Simulation summary

As measured, GaTe (C2/m) has a standard entropy of 85.4 J/(mol K) (298 K, calorimetry).
Q: What does r2SCAN+rVV10 give for monoclinic gallium monotelluride (GaTe) [C2/m]?
A: The vib. entropy (50 K) is 13.8 J/(mol K), the vib. entropy (100 K) is 33.6 J/(mol K), the vib. entropy (200 K) is 62.2 J/(mol K), the vib. entropy (298 K) is 81.0 J/(mol K), the vib. entropy (600 K) is 115.0 J/(mol K) and the vib. entropy (1000 K) is 140.4 J/(mol K).

Task: estimate the r2SCAN result for ZnAuHf4C2 [P-6m2].
Answer: E_hull 89 meV/atom, cohesive energy 6.39 eV per atom, D(EF) 0.50 per eV per atom, bare linear specific-heat coefficient γb 9.36 mJ/(mol K²), theoretical density 12.72 g/cm^3 and formation enthalpy with spin-orbit coupling -0.704 eV per atom

Q: What does r2SCAN give for SnNi6Ta [P4/mmm]?
A: The E_hull is 6 meV/atom, the cohesive energy is 5.13 eV per atom, the D(EF) is 0.51 per eV per atom, the bare linear specific-heat coefficient γb is 9.60 mJ/(mol K²), the theoretical density is 11.02 g/cm^3 and the formation enthalpy with spin-orbit coupling is -0.240 eV per atom.

Experimentally, SnP (hexagonal) has a density of 4.98 g/cm³ (298 K).
Task: estimate the r2SCAN+rVV10 result for tin monophosphide (SnP) [P-3m1].
Answer: E_hull 57 meV/atom, cohesive energy 3.51 eV per atom, D(EF) 0.20 per eV per atom, bare linear specific-heat coefficient γb 0.94 mJ/(mol K²), theoretical density 4.99 g/cm^3 and formation enthalpy with spin-orbit coupling -0.001 eV per atom

Q: What does PBEsol+DMFT give for Mo2N [I41/amd]?
A: The linear specific heat coefficient γ is 6.321 mJ/(mol K²).

Task: estimate the r2SCAN result for Ca3RhAg [Fmmm].
Answer: E_hull 26 meV/atom, cohesive energy 3.22 eV per atom, D(EF) 0.48 per eV per atom, bare linear specific-heat coefficient γb 5.70 mJ/(mol K²) and theoretical density 4.25 g/cm^3

Task: estimate the PET-MAD, harmonic, on a structure that the potential relaxed and DFT didn't result for Hg2Zn3O5 [Pc].
Answer: first phononic band gap edge ratio from a machine-learned interatomic potential (upper/lower, 1 when there is no gap) 1, ZPE (MLIP) 52.2 meV/atom and S_vib (298 K, MLIP) 269 J/(mol K)

Task: estimate the PBEsol+DMFT result for CoTiGe [P-62m] (under biaxial strain of +1.2% in the (0001) plane).
Answer: linear specific heat coefficient γ 8.601 mJ/(mol K²)

Task: estimate the r2SCAN result for NiMnHf4P2 [Pm].
Answer: E_hull 67 meV/atom, cohesive energy 5.90 eV per atom, D(EF) 0.41 per eV per atom, bare linear specific-heat coefficient γb 7.68 mJ/(mol K²), theoretical density 11.2 g/cm^3 and formation enthalpy with spin-orbit coupling -0.885 eV per atom

Task: estimate the r2SCAN result for Pt2RhCa2 [Immm].
Answer: E_hull 48 meV/atom, cohesive energy 5.01 eV per atom, D(EF) 0.33 per eV per atom, bare linear specific-heat coefficient γb 3.85 mJ/(mol K²), theoretical density 9.21 g/cm^3 and formation enthalpy with spin-orbit coupling -0.786 eV per atom

Q: What does PBEsol+DMFT give for CuBeS2 [P-4m2]?
A: The linear specific heat coefficient γ is 4.996 mJ/(mol K²).

Task: estimate the r2SCAN result for Nb3C2 [R-3c].
Answer: E_hull 41 meV/atom, cohesive energy 7.52 eV per atom, D(EF) 0.55 per eV per atom, bare linear specific-heat coefficient γb 6.55 mJ/(mol K²) and theoretical density 7.73 g/cm^3

As measured, ZnS (F-43m) has a heat capacity of 45.76 J/(mol K) (298.15 K, evaluated compilation).
Q: What does r2SCAN give for zinc(II) sulfide (ZnS) [P3m1]?
A: The heat capacity Cv at 50 K is 11.6 J/(mol K), the heat capacity Cv at 100 K is 25.4 J/(mol K), the heat capacity Cv at 200 K is 40.2 J/(mol K), the heat capacity Cv at 298 K is 45.0 J/(mol K), the heat capacity Cv at 600 K is 48.6 J/(mol K) and the heat capacity Cv at 1000 K is 49.4 J/(mol K).

Task: estimate the r2SCAN result for Pt8B2P [C2/m].
Answer: E_hull 46 meV/atom, cohesive energy 5.83 eV per atom, D(EF) 0.41 per eV per atom, bare linear specific-heat coefficient γb 10.8 mJ/(mol K²), theoretical density 17.1 g/cm^3 and formation enthalpy with spin-orbit coupling -0.226 eV per atom

Task: estimate the r2SCAN result for AuPdY2 [Amm2].
Answer: E_hull 0.0 meV/atom, cohesive energy 4.88 eV per atom, D(EF) 0.56 per eV per atom, bare linear specific-heat coefficient γb 5.28 mJ/(mol K²), theoretical density 8.64 g/cm^3 and formation enthalpy with spin-orbit coupling -0.963 eV per atom

Q: What does r2SCAN+rVV10 give for Y5Bi4Te [I4/m]?
A: The E_hull is 1 meV/atom, the cohesive energy is 4.69 eV per atom, the D(EF) is 0.23 per eV per atom, the bare linear specific-heat coefficient γb is 5.4 mJ/(mol K²), the theoretical density is 7.61 g/cm^3 and the formation enthalpy with spin-orbit coupling is -1.228 eV per atom.

Q: What does r2SCAN give for Zn3Ca [R-3m]?
A: The E_hull is 11 meV/atom, the cohesive energy is 1.90 eV per atom, the D(EF) is 0.39 per eV per atom, the bare linear specific-heat coefficient γb is 3.64 mJ/(mol K²) and the theoretical density is 5.36 g/cm^3.

Q: What does r2SCAN give for Pt2AuB [R3m]?
A: The E_hull is 100 meV/atom, the cohesive energy is 5.36 eV per atom, the D(EF) is 0.28 per eV per atom, the bare linear specific-heat coefficient γb is 2.60 mJ/(mol K²), the theoretical density is 17.14 g/cm^3 and the formation enthalpy with spin-orbit coupling is -0.085 eV per atom.

Task: estimate the r2SCAN result for Ga3IrY2 [Cm].
Answer: E_hull 36 meV/atom, cohesive energy 4.81 eV per atom, D(EF) 0.56 per eV per atom, bare linear specific-heat coefficient γb 7.92 mJ/(mol K²), theoretical density 8.13 g/cm^3 and formation enthalpy with spin-orbit coupling -0.828 eV per atom

Q: What does r2SCAN+rVV10 give for amorphous Hf80Y12Sr8 oxynitride with 6% N (remark: a learned potential made the glass)?
A: The vibrational contribution to the entropy at 300 K is 2.55 k_B per atom and the ZPVE is 65.1 meV/atom.

Experiment gives NiCeGe2 (Cmcm) a Sommerfeld coefficient of 220 mJ/(mol K²).
Task: estimate the r2SCAN result for NiCeGe2 [Cmcm].
Answer: E_hull 0.0 meV/atom, cohesive energy 4.87 eV per atom, D(EF) 0.71 per eV per atom, bare linear specific-heat coefficient γb 6.72 mJ/(mol K²) and theoretical density 7.65 g/cm^3

Q: What does r2SCAN give for VYB4 [P6/mmm]?
A: The lowest Γ-point phonon frequency excluding acoustic modes (imaginary reported as negative) is 215.0 cm-1, the mean linear expansion coefficient α at 300 K is 5.658 ppm/K, the linear thermal expansion coefficient perpendicular to the c axis at 300 K is 4.784 ppm/K, the CTE ∥ c at 300 K is 7.407 ppm/K, the heat-capacity-weighted average of the mode Grüneisen parameters at 300 K is 1.335 and the Cp at 300 K is 97.44 J/(mol K).

Q: What does r2SCAN give for amorphous W52Zr48 (remark: a learned potential made the glass)?
A: The vibrational contribution to the entropy at 300 K is 4.65 k_B per atom and the ZPVE is 25.1 meV/atom.

Task: estimate the PBEsol+DMFT result for CoFeMn2Ba2P4 [C222] (at 9 GPa).
Answer: linear specific heat coefficient γ 20.63 mJ/(mol K²)

Task: estimate the PBEsol+DMFT result for Cu3Ni4 [I4/mmm].
Answer: linear specific heat coefficient γ 62.993 mJ/(mol K²)

Task: estimate the PBEsol+DMFT result for SnPd4Ag [F-43m].
Answer: linear specific heat coefficient γ 8.142 mJ/(mol K²)

Task: estimate the r2SCAN result for Pd2AuBi [Fm-3m].
Answer: E_hull 25 meV/atom, cohesive energy 3.67 eV per atom, D(EF) 0.33 per eV per atom, bare linear specific-heat coefficient γb 3.12 mJ/(mol K²), theoretical density 14.1 g/cm^3 and formation enthalpy with spin-orbit coupling -0.125 eV per atom

Q: What does r2SCAN+rVV10 give for La6As2PCl3 [C2/m]?
A: The E_hull is 1 meV/atom, the cohesive energy is 5.22 eV per atom, the D(EF) is 0.55 per eV per atom, the bare linear specific-heat coefficient γb is 15.6 mJ/(mol K²) and the theoretical density is 5.71 g/cm^3.

Task: estimate the r2SCAN result for ordered Hf0.5Zr0.5O2 [Cmmm].
Answer: 300 K volume 12.79 Å3/atom, ρ(300 K) 7.22 g/cm^3, static bulk modulus B0 216 GPa, K(T = 0 K) 212 GPa, K(T = 300 K) 211 GPa and heat capacity at constant pressure (T = 300 K) 58.2 J/(mol K)

Q: What does r2SCAN give for VMoPd [P4/nmm]?
A: The E_hull is 69 meV/atom, the cohesive energy is 4.95 eV per atom, the D(EF) is 0.81 per eV per atom, the bare linear specific-heat coefficient γb is 5.76 mJ/(mol K²) and the theoretical density is 9.59 g/cm^3.

Q: What does PBEsol+DMFT give for Ti2FeIr2PdAl2 [P-4m2] (-1% biaxial strain in the (001) plane)?
A: The linear specific heat coefficient γ is 16.144 mJ/(mol K²).

Q: What does r2SCAN give for Co3WTi4 [P4/mmm]?
A: The E_hull is 48 meV/atom, the cohesive energy is 5.38 eV per atom, the D(EF) is 0.62 per eV per atom, the bare linear specific-heat coefficient γb is 11.68 mJ/(mol K²), the theoretical density is 8.16 g/cm^3 and the formation enthalpy with spin-orbit coupling is -0.270 eV per atom.